Within harmonic phonons in HSE06 (as a correction to r2SCAN's), LaWBO<sub>6</sub> [P2<sub>1</sub>, No. 4] is found to have a vibrational entropy at 298 K by HSE06 of 180.0 J/(mol K), a harmonic heat capacity at 298 K by HSE06 of 153.9 J/(mol K), a ratio of the lowest phonon gap's upper edge to its lower (1 if there is no gap) by HSE06 of 1.08, a highest phonon at Γ without the LO shift by HSE06 of 1480 cm⁻¹, a most imaginary phonon (negative, or 0 if there is none) by HSE06 of 0 cm⁻¹ and a lowest optical phonon at Γ (negative if imaginary) by HSE06 of 57 cm⁻¹.
Within DFT-PBEsol, CaSO<sub>4</sub> [I4<sub>1</sub>/amd, No. 141] is found to have a lowest optical phonon at the zone centre (negative if imaginary) of 86.09 cm⁻¹, a mean linear thermal expansion coefficient at 300 K of 11.03 10⁻⁶/K, a thermal expansion coefficient across the c axis at 300 K of 11.77 10⁻⁶/K, a thermal expansion coefficient along the c axis at 300 K of 9.551 10⁻⁶/K, a mean Grüneisen parameter at 300 K of 1.099 and a heat capacity at constant pressure at 300 K of 100.80 J/(mol K). Measurements on CaSO4 (Cmcm) find a linear thermal expansion coefficient of 16 10⁻⁶/K (293 to 873 K), a linear thermal expansion coefficient of 12.3 10⁻⁶/K (295 K, high-temperature X-ray powder diffraction) and a heat capacity of 99 J/(mol K) (single crystal, 298 K).
MnRhZnGa [F-43m] was studied in DFT-r2SCAN, where its cohesive energy equals 3.68 eV/atom, its states at Fermi level equals 0.36 per eV per atom, its unenhanced Sommerfeld coefficient equals 3.40 mJ/(mol K²) and its density equals 8.86 g/cm³.
La<sub>2</sub>ZnIn<sub>2</sub> [C2/m, No. 12] was studied in DFT-r2SCAN, where its energy above hull equals 26 meV/atom, its cohesive energy equals 3.42 eV/atom, its states at Fermi level equals 0.50 per eV per atom, its unenhanced Sommerfeld coefficient equals 5.85 mJ/(mol K²) and its density equals 6.72 g/cm³.